When Ni3Co4Ge2 (space group P-3m1) is calculated with PBEsol+DMFT, the electronic heat capacity coefficient is 104.22 mJ/(mol K²). We ran PBEsol+DMFT on Nb2Co7 (space group C2/m) and found that its electronic heat capacity coefficient is 61.695 mJ/(mol K²). When Hf3CuCo2 (space group P-3m1) is calculated with PBEsol+DMFT, the electronic heat capacity coefficient is 19.950 mJ/(mol K²). When MoCo (space group Pmma) is calculated with PBEsol+DMFT, the electronic heat capacity coefficient is 5.208 mJ/(mol K²). We ran PBEsol+DMFT on a (110) film of TiCo2Si (about 8 Å thick, with Fe for the outermost Co) and found that its electronic heat capacity coefficient is 11.524 mJ/(mol K²). When SrNi2O6 (space group P-31m) is calculated with PBEsol+DMFT, the electronic heat capacity coefficient is 25.731 mJ/(mol K²). We ran PBEsol+DMFT on ZrPdSi (space group Pnma) and found that its electronic heat capacity coefficient is 0.510 mJ/(mol K²). When Ru2Ir2Co (space group R3m) is calculated with PBEsol+DMFT (remark: doubtful: differences from other cells or methods may come from unequal k-meshes, smearings or other settings), the electronic heat capacity coefficient is 23.770 mJ/(mol K²). As measured, RuO2 (P42/mnm) has a Sommerfeld coefficient of 5.13 mJ/(mol K²) (from 1.1 to 10 K, from the heat capacity, on a single crystal). When rutile-type RuO2 (+6.75% shear deformation between [100] and [001]) is calculated with PBEsol+DMFT, the electronic heat capacity coefficient is 14.064 mJ/(mol K²). When Ni2CuAl (space group I4/mmm) (biaxial ε_∥ = -0.5%, (001) plane) is calculated with PBEsol+DMFT, the electronic heat capacity coefficient is 3.400 mJ/(mol K²). We ran PBEsol+DMFT on CoIr2In3 (space group P-3m1) (using the CoNi2In3 cell parameters) and found that its electronic heat capacity coefficient is 23.154 mJ/(mol K²). We ran PBEsol+DMFT on the (110) face of Ti4MoBi (space group C2/m) (12.9 Å thick film) and found that its electronic heat capacity coefficient is 16.176 mJ/(mol K²).